{"compound": "Ba2NiSn6", "space_group": "P-3m1", "method": "r²SCAN", "shear modulus of elasticity [GPa]": 18, "elastic modulus [GPa]": 46}
{"compound": "V3Cr3B4", "space_group": "Amm2, no. 38", "method": "r²SCAN", "N(EF) [per eV per atom]": 0.42}
{"compound": "BaS", "space_group": "Pm-3m, no. 221", "method": "r²SCAN+rVV10", "DOS effective mass md* of the conduction band [m₀]": 0.87, "effective density of states at the conduction band edge at 300 K [cm^-3]": 2e+19, "CB1–CB2 separation [eV]": 0.00, "hole effective mass mp* [m₀]": 0.56, "mdh* [m₀]": 1.7, "effective density of states in the valence band at 300 K [cm^-3]": 5.6e+19}
{"compound": "Li2O", "space_group": "Fm-3m, no. 225", "method": "r²SCANh", "optical dielectric constant": 2.68, "lowest optical phonon frequency at Γ [cm^-1]": 466, "frequency of the highest optical mode at the Γ point (LO–TO splitting included) [cm^-1]": 746, "expt.": "electronic permittivity = 2.68 (infrared reflectivity)"}
{"compound": "Pt4Cu3", "space_group": "C2/m", "method": "r²SCAN", "unscreened intraband plasma energy [eV]": 4.47, "minimum unscreened ħω_p over polarizations [eV]": 3.83, "quasi-static Q_LSPR (−ε1/ε2) at 633 nm": 0.73, "solar absorptance at zero transmittance [%]": 28, "luminous transmittance T_lum for a 10 nm thin film [%]": 20, "width of the hyperbolic frequency range [eV]": 0.00}
{"compound": "Zr3RhPtAuZn3", "space_group": "P-6, no. 174", "method": "r²SCAN", "Zr 4d orbital occupancy per atom": 3.2, "occupied Zr 4d band centre relative to EF [eV]": -2.38, "Rh 4d orbital occupancy per atom": 8.4, "occupied Rh 4d band centre relative to EF [eV]": -3.02, "Pt 5d orbital occupancy per atom": 9.0, "occupied Pt 5d band centre relative to EF [eV]": -4.00}
{"compound": "NiAg2Cu3Sn6", "space_group": "P3m1, no. 156", "method": "PBEsol", "ΔEf [eV/atom]": -0.09}
{"compound": "Ca2Bi2Se5", "space_group": "P-3m1", "system": "interstitial Se, in the growth that favours it most", "method": "r²SCAN+rVV10 with HSE06 band edges", "E_form (EF at midgap) [eV]": 1.50}
{"compound": "ZrO2", "space_group": "Pca21", "system": "B on O's site, site 4a at 0.23 0.96 0.75", "method": "r²SCAN with HSE06 band edges", "remark": "further charges may be stable", "zero-phonon line energy E_ZPL for capture of a hole by the defect with charge +1 [eV]": 3.69, "relaxation energy for hole capture in charge state +1 [eV]": 0.81, "average vibrational quantum for hole capture by a center of charge +1 [meV]": 70, "S (Huang–Rhys, lower bound) for h⁺ capture at q = +1": 11.6, "classical activation energy for non-radiative capture of a hole by the defect with charge +1 [eV]": 2.53, "vertical emission energy for radiative hole capture by the +1 state [eV]": 2.87}
{"compound": "amorphous GeSiSbSe (atomic ratio Ge:Si:Sb:Se = 30:10:9:51)", "method": "a learned potential", "dens. [g/cm³]": 4.372, "number density n [atoms/nm³]": 34.718, "⟨r⟩": 2.937}
{"compound": "Ba3Au2Zn2As4", "space_group": "P-3m1, no. 164", "system": "substitutional magnesium on the gold site, 1 in 6", "method": "r²SCAN", "remark": "doubtful", "total spin moment per cell [μ_B]": 0.335, "largest on-site spin moment [μ_B]": 0.007}
{"compound": "ordered Mg0.2Hg0.4Zn0.4Te", "space_group": "C2221, no. 20", "method": "HSE06", "mean atomic volume [Å3/atom]": 32.4}